Calculated properties

Task: estimate the PBEsol result for cubic antiperovskite MgCNi3 (biaxially strained by +1% in the (001) plane).
Answer: density of states within about 0.2 eV of the Fermi energy 0.871 states/eV per atom, Drude plasma energy ħω_p averaged over directions 3.317 eV, in-plane Drude plasma frequency 3.334 eV, c-axis Drude plasma frequency 3.282 eV, ρ × λ (directional average) 11.22 10⁻¹⁶ Ω m² and resistivity–mean free path product in the basal plane 11.04 10⁻¹⁶ Ω m²
As measured, unstrained MgCNi3 (Pm-3m) has a plasma energy of 2.11 eV (polycrystal, 300 K, Drude-Lorentz fit to infrared conductivity).

Q: What does r2SCAN give for BaCuGe2O6 [Ama2]?
A: The net spin moment is 0.00 Bohr magnetons per atom.